Simulation summary

Within LAK, KZn4P3 (R-3m) is found to have a net magnetic moment μ of 0.0 Bohr magnetons per atom. La2Co5 (R-3m) (double counting: fixed, kelvin: 600) was studied in PBEsol+DMFT at 600 K with a fixed double counting, paramagnetic, where its DMFT spectral gap in the paramagnetic state equals 0.0 eV, its DMFT quasiparticle mass enhancement m*/mb equals 2.2, its linear specific-heat coefficient γ (DMFT, per f.u.) equals 108.0 mJ/(mol K²), its largest screened local moment along one axis from paramagnetic DMFT equals 0.9 Bohr magnetons and its largest equal-time local moment ⟨m_z²⟩^(1/2) from dynamical mean-field theory (DMFT) equals 1.62 Bohr magnetons. Within r²SCAN, ThCr2Si2-type KNi2Se2 is found to have a site magnetic moment (max.) of 0.96 Bohr magnetons, a magnetization of 0.27 T, an absolute value of the spin polarization at EF of 32 % and a ferromagnetic stabilization energy relative to the lowest competing magnetic order of 6 meV per magnetic atom. GdMgTl (P63mc) was studied in r²SCAN, where its density ρ equals 8.32 g/cc, its signed distance to the hull of all other phases (positive above) equals 37 meV/atom, its atomisation energy per atom equals 2.98 eV per atom and its N(EF) equals 0.25 per eV per atom. SrCd2As2 (P-3m1) (temperature: 300, grain: 50) was studied in r²SCAN, where its lattice thermal conductivity κL in the c direction at 300 K from the phonon BTE with the r2SCAN functional equals 2.38 W/(m·K) and its ratio of polycrystalline to single-crystal lattice thermal conductivity for 50 nm grains at 300 K in r2SCAN equals 53 %. Within r2SCAN+rVV10, TiSi2O6 (P43212) is found to have a pressure coefficient of the mean refractive index of 56.85 10⁻³ per GPa, a maximum stress-optic coefficient of 13.6 per TPa, a maximum M2 (longitudinal acoustic mode) of 15.2 10⁻¹⁵ s³/kg and a Brillouin figure (n⁷p²/ρv)_max of 298 10⁻⁹ m² s/kg. InGaS3 (Ama2) was studied in r2SCAN+rVV10, where its theoretical bandgap energy equals 2.1 eV. When InGaS3 (P61) is measured, the band gap is 2.73 eV (imaging spectroscopic ellipsometry). Within PBE, NiSi2 (Fm-3m) is found to have a density of electronic states g(E) within roughly 0.2 eV on either side of the Fermi level of 0.301 states/eV per atom and a ⟨vF⟩ of 6.815 10⁵ m/s. Within EAM (force field), L12 AuCu3 (Pm-3m) is found to have an average volume per atom of 13 Å³/atom. When AuCu3 (Pm-3m) is measured, the volume is 13.08 Å³/atom (diffraction). Within r²SCAN, TbPo (P-6m2) is found to have a density ρ of 9.58 g/cc and a N(EF) of 0.305 per eV per atom. Li4MgSb2 (P3m1) was studied in r²SCAN, where its net magnetic moment μ equals 0.0 Bohr magnetons per atom. Ba2SrGa2Al2 (Immm) was studied in r²SCAN, where its theoretical bandgap energy equals 0.0 eV. Zn2Ni3ScO8 (R-3m) was studied in r²SCAN, where its site magnetic moment (max.) equals 0.88 Bohr magnetons, its magnetization equals 0.24 T, its absolute value of the spin polarization at EF equals 100 % and its ferromagnetic stabilization energy relative to the lowest competing magnetic order equals 11 meV per magnetic atom. Within r²SCAN, TaReB2 (Amm2) is found to have a net magnetic moment μ of 0.0 Bohr magnetons per atom. Within r²SCAN, CeMg (P4/mmm) is found to have a density ρ of 4.55 g/cc, a signed distance to the hull of all other phases (positive above) of 30 meV/atom, an atomisation energy per atom of 2.86 eV per atom and a N(EF) of 1.01 per eV per atom. Within PBE, ScCuSn (P63mc) is found to have an average volume per atom of 19 Å³/atom. Within r²SCAN, ScVMo2C4 (P-3m1) is found to have a density ρ of 6.77 g/cc, an atomisation energy per atom of 6.67 eV per atom and a N(EF) of 0.46 per eV per atom. Within r²SCAN, Zr3Re3Si2P (P-62m) is found to have a line resistivity at 8 nm linewidth and 300 K (square cross-section, r2SCAN) of 71.7 uOhm cm. Within HSE03, ordered Sc0.5Al0.5N (P4/nmm) ((001) plane strained biaxially by +2.4%) is found to have a theoretical bandgap energy of 1.1 eV. Within anisotropic Eliashberg theory in PBEsol, CaSn3 (Pm-3m) is found to have a superconducting transition temperature from anisotropic Eliashberg theory of 0.1 K. A 2D sheet of HfSSe (P3m1) (N = 3 layers) was studied in LDA, where its cleavage energy Ecl equals 0.2 J m⁻². Within HSE06, Sr2CuO2Cl (R-3m) is found to have a theoretical bandgap energy of 4.2 eV. Within r²SCAN, LuPaIr2 (Pmc21) is found to have a theoretical bandgap energy of 0.0 eV. Within r²SCAN, LiV3O6 (R3) is found to have a density ρ of 4.45 g/cc, an atomisation energy per atom of 5.87 eV per atom and a N(EF) of 0.429 per eV per atom. BaSn2S4 (C2) was studied in r²SCAN, where its density ρ equals 4.15 g/cc and its atomisation energy per atom equals 3.95 eV per atom. Within PBE, B1 potassium iodide (under 3 GPa) is found to have a theoretical direct band gap of 4.319 eV. In the lab, KI (rocksalt, Fm-3m) at ambient pressure shows a band gap of 6.2 eV. BiSF (Pnma) was studied in HSE06, where its theoretical bandgap energy equals 2.7 eV. Within PBE, ZrPb3 (Pm-3m) is found to have a net magnetic moment μ of 0.0 Bohr magnetons per atom. gamma-manganese oxyhydroxide was studied in r²SCAN, where its theoretical Eg^dir equals 1.58 eV. Tl4TiO4 (I41/a) was studied in r²SCAN, where its electron effective mass for density of states calculations equals 1.01 m_e, its lightest principal electron mass equals 0.71 m_e, its largest principal value of the conduction-band effective mass tensor equals 0.71 m_e, its interband spacing to the next-higher band at the electron band edge equals 0.30 eV, its density of states effective mass of holes mdh equals 6.66 m_e and its hole effective mass in the lightest direction equals 0.93 m_e. LaOs2Al2 (I4/mmm) was studied in r²SCAN, where its theoretical bandgap energy equals 0.0 eV. Within HSE06, HgSc2O4 (Fd-3m) is found to have an average volume per atom of 13 Å³/atom.